Calculated properties

BaO6OsY (P312) by hybrid DFT (HSE06) -> calculated direct band gap 1.45 eV
CsNa5Sb2 (Immm) by hybrid DFT (HSE06) -> calculated direct band gap 0.65 eV, calculated band gap with SOC 0.50 eV, calculated direct gap E_g,dir with spin-orbit coupling included 0.50 eV
Mn6Po4Si (I4/mmm) by hybrid DFT (HSE06) -> calculated direct band gap 1.06 eV
BiF6K2Tl (R3) by DFT (r2SCAN) -> calculated direct band gap 4.84 eV, calculated band gap with SOC 3.97 eV
La2PuTe6Tl3 (C2/m) by hybrid DFT (HSE06) -> calculated direct band gap 1.42 eV
N2O11Sr2Ti6 (Cm) by hybrid DFT (HSE06) -> calculated direct band gap 3.57 eV, calculated band gap with SOC 3.11 eV
CoFeMnO4 (P4_122) by hybrid DFT (HSE06) -> calculated direct band gap 2.07 eV
Ca5P3H (P63/mcm) by hybrid DFT (HSE06) -> calculated direct band gap 1.41 eV, calculated band gap with SOC 1.33 eV
Y2Si2O7 (P21/m) by hybrid DFT (HSE06) -> calculated direct band gap 7.19 eV, calculated band gap with SOC 7.07 eV
Bi2Ca2Se5 (P-3m1) by hybrid DFT (HSE06) -> calculated direct band gap 1.44 eV, calculated band gap with SOC 0.70 eV, calculated direct gap E_g,dir with spin-orbit coupling included 0.70 eV
BeBr8Fe2 (P1) by hybrid DFT (HSE06) -> calculated direct band gap 2.80 eV
CGeN2O4Pr2 (P-1) by DFT (r2SCAN) (remark: 4f levels left out) -> calculated direct band gap 4.09 eV
TlGaSi3O8 (P-1) by DFT (r2SCAN) -> calculated direct band gap 5.10 eV, calculated band gap with SOC 4.66 eV
Ge3N4 (Fddd) by hybrid DFT (HSE06) -> calculated direct band gap 3.26 eV, calculated band gap with SOC 3.26 eV
AuClCs2 (Cmcm) by hybrid DFT (HSE06) -> calculated direct band gap 0.88 eV, calculated band gap with SOC 0.89 eV, calculated direct gap E_g,dir with spin-orbit coupling included 0.89 eV
K2O8W (R-3c) by hybrid DFT (HSE06) -> calculated direct band gap 4.30 eV, calculated band gap with SOC 4.28 eV, calculated direct gap E_g,dir with spin-orbit coupling included 4.29 eV
C3H3O2N4I (P-1) by hybrid DFT (HSE06) -> calculated direct band gap 3.06 eV, calculated band gap with SOC 2.92 eV, calculated direct gap E_g,dir with spin-orbit coupling included 2.97 eV
AsHg (P-3m1) by r²SCAN+D4 -> calculated direct band gap 1.24 eV
O7Ta2W (P2_1/c) by r²SCAN+rVV10 -> calculated direct band gap 0.76 eV
Cs3Tl2InCl6 (C2/m) by hybrid DFT (HSE06) -> calculated direct band gap 3.73 eV, calculated band gap with SOC 3.60 eV, calculated direct gap E_g,dir with spin-orbit coupling included 3.60 eV
Ca3Hf2N6Np (C2/m) by hybrid DFT (HSE06) -> calculated direct band gap 0.77 eV
GaHfIrOs (F-43m) by hybrid DFT (HSE06) -> calculated direct band gap 0.53 eV, calculated band gap with SOC 0.29 eV, calculated direct gap E_g,dir with spin-orbit coupling included 0.36 eV
Al2Ca3O12Si3 garnet by HSE06+D3 -> calculated direct band gap 7.26 eV
GeVMoO6 (Pc) by r²SCAN+U -> calculated direct band gap 1.07 eV
SrPbAc2O6 (R3) by hybrid DFT (HSE06) -> calculated direct band gap 3.86 eV, calculated band gap with SOC 3.42 eV, calculated direct gap E_g,dir with spin-orbit coupling included 3.72 eV
Bi4Fe2O9 (P1) by hybrid DFT (HSE06) -> calculated direct band gap 3.00 eV
AsOsS (Pbca) by hybrid DFT (HSE06) -> calculated direct band gap 1.71 eV, calculated band gap with SOC 1.58 eV [expt.: AsOsS (P21/c): band gap = 1.3 eV (powder, 300 K, optical)]
Rb2CeSnSe4 (P2/m) by hybrid DFT (HSE06) -> calculated direct band gap 0.80 eV, calculated band gap with SOC 0.74 eV, calculated direct gap E_g,dir with spin-orbit coupling included 0.74 eV
RbNpBr6 (C2/m) by hybrid DFT (HSE06) -> calculated direct band gap 1.58 eV
Ca4ZnO5 (I4) by hybrid DFT (HSE06) -> calculated direct band gap 4.92 eV, calculated band gap with SOC 4.88 eV
AlHoO3 perovskite by hybrid DFT (HSE06) (remark: 4f levels left out) -> calculated direct band gap 7.66 eV, calculated band gap with SOC 7.57 eV
MnN2Sn (Pna2_1) by hybrid DFT (HSE06) -> calculated direct band gap 1.31 eV, calculated band gap with SOC 1.31 eV